Calculated properties

PBEsol predicts that AuCu3-type YIn₃ [Pm-3m] has a Poisson's ratio (Hill average) of 0.291, a longitudinal speed of sound in a polycrystal of 3.698 km/s, a transverse speed of sound in a polycrystal of 2.006 km/s and an elastic Debye temperature of 231.7 K.
PBEsol predicts that Ta [Im-3m] has a Poisson's ratio (Hill average) of 0.357, a longitudinal speed of sound in a polycrystal of 4.169 km/s, a transverse speed of sound in a polycrystal of 1.966 km/s and an elastic Debye temperature of 253.0 K. As measured, it has a Poisson's ratio of 0.35 (body-centered cubic), a longitudinal speed of sound of 4100 m/s (bcc), a transverse speed of sound of 2036 m/s (293 K) and a Debye temperature of 240 K (compiled low-temperature limit).
PBEsol predicts that PbTe [Fm-3m] (same cell size and shape as BaTe) has a Poisson's ratio (Hill average) of 0.078, a longitudinal speed of sound in a polycrystal of 2.252 km/s, a transverse speed of sound in a polycrystal of 1.523 km/s and an elastic Debye temperature of 142.5 K. Experiment gives unstrained PbTe (NaCl type, Fm-3m) a longitudinal speed of sound of 2900 m/s. Experiment gives unstrained PbTe (cubic, Fm-3m) a Debye temperature of 125 K (single crystal). Experiment gives unstrained PbTe (rock salt, Fm-3m) a Poisson's ratio of 0.28 (ultrasonic sound velocity). Experiment gives unstrained PbTe (rock-salt, Fm-3m) a transverse speed of sound of 1610 m/s (ultrasonic).
PBEsol predicts that B1 RbBr has a Poisson's ratio (Hill average) of 0.286, a longitudinal speed of sound in a polycrystal of 2.600 km/s, a transverse speed of sound in a polycrystal of 1.424 km/s and an elastic Debye temperature of 138.1 K. In the lab, it shows a Poisson's ratio of 0.298 (isotropic average of measured elastic constants), a longitudinal speed of sound of 2.585 km/s (rock salt, single crystal, 295 K, Hill average of single-crystal constants, ultrasonic pulse), a transverse speed of sound of 1.4 km/s (at 298 K) and a Debye temperature of 135 K (calorimetric).